| Formula | Symmetry | Case | Method | Remark | Result | experimental value |
|---|---|---|---|---|---|---|
| Al<sub>2</sub>B<sub>3</sub>P<sub>5</sub> | Imm2, orthorhombic | - | DFT-r2SCAN | without LO-TO splitting | maximum zone-center phonon frequency (no LO-TO splitting) 729 cm^-1 | - |
| EuIr<sub>2</sub>P<sub>2</sub> | P3<sub>2</sub>21, trigonal | - | DFT-r2SCAN | - | energy offset ΔE to the next same-spin valence band 0.00 eV | - |
| BMg<sub>3</sub>N<sub>3</sub> | P4/mmm, tetragonal | - | DFT-r2SCAN | - | volume 10.7 Å3/atom | BMg3N3 (P63/mmc): volume 12.46 Å³/atom (diffraction) |
| Cr<sub>3</sub>NaO<sub>8</sub> | C2/m, monoclinic | - | r2SCAN+U | - | hole eff. mass (b direction) 6.3 m0; valence-band hole effective mass at an angle of 16° to a 17 m0 | - |
| NH<sub>4</sub>La(C<sub>2</sub>O<sub>4</sub>)(SO<sub>4</sub>)·H<sub>2</sub>O | P2<sub>1</sub>/c, monoclinic | - | r2SCAN+rVV10 | - | modulus of the lanthanum nuclear quadrupole coupling e²Qq/h 32.6 MHz; highest pure quadrupole resonance frequency of lanthanum 6.96 MHz; V<sub>zz</sub> at the S nucleus -1.10 ×10²¹ V/m²; asymmetry parameter of the electric field gradient at S 0.65; modulus of the sulfur nuclear quadrupole coupling e²Qq/h 1.85 MHz; highest pure quadrupole resonance frequency of sulfur 0.989 MHz | - |
| AgFeO<sub>8</sub>Se<sub>2</sub> | C2/m, monoclinic | - | r2SCAN+U | - | phonon cutoff frequency 951 cm^-1; average phonon frequency 373 cm^-1; Debye temperature θ<sub>D</sub> from the average phonon frequency 715 K; maximum phonon gap width Δω<sub>max</sub> 250 cm^-1; E<sub>ZPE</sub> 69.3 meV per atom; specific heat c<sub>v</sub> at 298 K 0.497 J g⁻¹ K⁻¹ | - |
| C<sub>3</sub>GePb<sub>4</sub> | I-42m, tetragonal | - | DFT-r2SCAN | - | volume 21.6 Å3/atom | - |
| HgP<sub>2</sub> | R3m, rhombohedral | - | r2SCAN+rVV10 | - | phonon cutoff frequency 539 cm^-1; average phonon frequency 202 cm^-1; Debye temperature θ<sub>D</sub> from the average phonon frequency 388 K; maximum phonon gap width Δω<sub>max</sub> 131 cm^-1; E<sub>ZPE</sub> 37.6 meV per atom; specific heat c<sub>v</sub> at 298 K 0.253 J g⁻¹ K⁻¹ | - |
| Cl<sub>3</sub>HgTl | Pnma, orthorhombic | - | HSE06+D3 | D3 may have made this false | computed bandgap 3.76 eV | band gap 2.74 eV (single crystal, 292 K, optical absorption edge) |
| RbKSb2S4 | C2 | - | r2SCAN+rVV10 | - | energy above the convex hull 12 meV per atom; cohesive energy E<sub>c</sub> 3.31 eV per atom; density 3.41 g cm⁻³; energy of formation including the spin-orbit interaction -0.853 eV per atom | - |
| Se<sub>3</sub>Sr | P-42<sub>1</sub>m, tetragonal | - | r2SCAN and r2SCAN+rVV10 | - | refractive index n<sub>⊥</sub> for polarisation normal to c 2.838; n<sub>c</sub> 2.816 | - |
| melt-quenched amorphous AlO (atomic ratio Al:O = 40:60) | - | titanium at an interstitial site, avg. over sites | DFT-HSE06 | this method failed its lab check; a learned potential made the glass | effective Hubbard U in charge state +2 1.13 eV; effective Hubbard U in charge state +1 0.46 eV | - |
| FePt<sub>12</sub>Sn<sub>3</sub> | P4/mmm, tetragonal | - | DFT-r2SCAN | - | total magnetic moment per atom 0.00 μB/atom | - |
| IrTeF | P3m1 | - | rev-vdW-DF2 | without LO-TO splitting | maximum zone-center phonon frequency (no LO-TO splitting) 265 cm^-1 | - |
| amorphous Sb52Ge14S34 | - | - | r2SCAN+rVV10 | a learned potential made the glass | density 4.847 g cm⁻³; elastic modulus 29.312 GPa; mean coordination 2.897; average bond distance 2.627 Å; E<sub>form</sub> -0.056 eV per atom | - |
| CaSe<sub>3</sub>Sr<sub>2</sub> | Immm, orthorhombic | temp. 300 K | r2SCAN+rVV10 | - | frequency at 50% cumulative lattice thermal conductivity for 100 nm grains 82 cm^-1; frequency at 90% cumulative lattice thermal conductivity for 100 nm grains 130 cm^-1 | - |